crystal, symmetry, case, expt., functional, result
Pb3O4, "Pbam, no. 55", (100) in-plane biaxial strain of -1.5%, "unstrained Pb3O4 (minium, P42/mbc): density 9100 kg/m³", r2SCAN meta-GGA, a-axis length 7.008 Å; lattice constant b 9.798 Å; c lattice constant 3.398 Å; mass per unit volume 9.759 g/cm³; ⟨d_NN⟩ 2.216 Å; minimum first-shell distance around O 2.157 Å
MoFeIr2, P4/mmm, -2.4% uniaxial strain along [001], -, r2SCAN meta-GGA, a-axis length 3.808 Å; c lattice constant 3.683 Å; mass per unit volume 16.67 g/cm³; ⟨d_NN⟩ 2.649 Å; minimum first-shell distance around Mo 2.649 Å; largest Mo–ligand distance in the first coordination shell 2.693 Å
Ga7Hf, "Fm-3m, no. 225", -, -, r2SCAN meta-GGA, a-axis length 8.225 Å; mass per unit volume 7.957 g/cm³; ⟨d_NN⟩ 2.908 Å
Sn2Mg6Ba, "P4/mmm, no. 123", "Mg-site Li (Li_{Mg}) (14-fold site), 1 of 24 replaced", -, r2SCAN meta-GGA, a-axis length 4.795 Å; c lattice constant 10.38 Å; avg. dopant–NN distance (14 neighbors) 3.274 Å; relative change in mean atomic volume -0.362 %
312 MAX phase Ti3GeC2, -, -, "a = 3.087 Å (powder, X-ray diffraction)", OFR2, a-axis length 3.082 Å; c lattice constant 17.708 Å
IrSc3O6, "R-3, no. 148", -, -, r2SCAN meta-GGA, a-axis length 8.850 Å; c lattice constant 10.37 Å
Ge2SnS2Te, Cm, -, -, DFT (PBEsol), a-axis length 6.919 Å; lattice constant b 3.989 Å; c lattice constant 10.01 Å; mass per unit volume 5.480 g/cm³; ⟨d_NN⟩ 2.706 Å; average distance between Te and its 3 nearest neighbours 2.811 Å
Cd7S5SeTe, "R3m, no. 160", under 3 GPa pressure, -, r2SCAN meta-GGA, a-axis length 3.890 Å; c lattice constant 67.28 Å; mass per unit volume 6.520 g/cm³; ⟨d_NN⟩ 2.731 Å; minimum first-shell distance around Cd 2.699 Å; largest Cd–ligand distance in the first coordination shell 2.957 Å
MgCu2SiSe4, Pmn21, "Be substituting for Cu, 1 in 8", -, r2SCAN meta-GGA, a-axis length 7.953 Å; lattice constant b 6.749 Å; c lattice constant 6.528 Å; avg. dopant–NN distance (4 neighbors) 2.281 Å; relative change in mean atomic volume -0.301 %
GaBi2SbTe6, "Pm, no. 6", "Pm ordering, 50% unlike pairs", -, r2SCAN+rVV10, a-axis length 7.432 Å; lattice constant b 4.237 Å; c lattice constant 10.65 Å; mass per unit volume 6.948 g/cm³; ⟨d_NN⟩ 2.906 Å
D024 TiPd3, P63/mmc, -, "a = 5.489, c = 8.964 Å", optB88-vdW, a-axis length 5.542 Å; c lattice constant 9.055 Å
CdTbCsSe3, "Cmcm, no. 63", -, "a = 4.261, b = 15.832, c = 11.11 Å (153 K, diffraction, on the paper's own axes)", B3LYP, a-axis length 4.372 Å; lattice constant b 16.626 Å; c lattice constant 11.415 Å